DFT results

ZrRuH [P4/mmm] by DFT-PBE => D$_{calc}$ 8.51 g cm⁻³, energy relative to competing phases 88 meV atom⁻¹, cohesion energy 5.49 eV per atom, DOS(E$_F$) 0.48 per eV per atom
AuI [P4$_2$/ncm, tetragonal] by r²SCAN+rVV10 => volume per atom 31.9 Å³ per atom; vs lab value: volume = 32.48 Å³/atom (diffraction)
Re$_6$Se$_8$Te$_3$ [P1, triclinic] by DFT-HSE06 => calculated bandgap 0.80 eV
Zn2MnPI3 [Pmmn] by DFT-r2SCAN => D$_{calc}$ 4.65 g cm⁻³, energy relative to competing phases 20 meV atom⁻¹, cohesion energy 2.51 eV per atom
Cs$_2$O$_7$SrTa$_2$ [C2/c, monoclinic] by DFT-r2SCAN (remark: without LO-TO splitting) => maximum zone-center phonon frequency (no LO-TO splitting) 894 cm⁻¹
CrO$_3$Tm [Pnma, orthorhombic] by DFT-PBE => enthalpy of formation -2.83 eV per atom
tetragonal O$_3$PbTi [P4mm, tetragonal] by PET-MAD-S 1.6 (machine-learned potential) => volume per atom 13.1 Å³ per atom; vs lab value: volume = 12.68 Å³/atom (298 K, diffraction)
AgCrGeS$_4$ [P2/m, monoclinic] by DFT-r2SCAN => largest atomic magnetic moment 2.73 μB, saturation magnetization 0.00 T, energy of the lowest non-ferromagnetic order relative to the ferromagnetic state -35 meV per magnetic atom
elpasolite Cs$_2$F$_6$InK by DFT-HSE06 => calculated minimum direct band gap 8.03 eV
BLaSi$_2$Tc$_2$ [P4/mmm, tetragonal] by DFT-r2SCAN => magnetization M 0.00 μ_B/atom
anatase-type ZrO2 [I41/amd] by GW (G₀W₀@PBE) => calculated direct gap E$_g$,dir 5.886 eV; vs lab value: ZrO2 (monoclinic, P21/c): smallest direct gap = 5.3 eV (electron energy loss spectroscopy)
Si [P4$_2$/mnm, tetragonal] by DFT-r2SCAN => magnetization M 0.00 μ_B/atom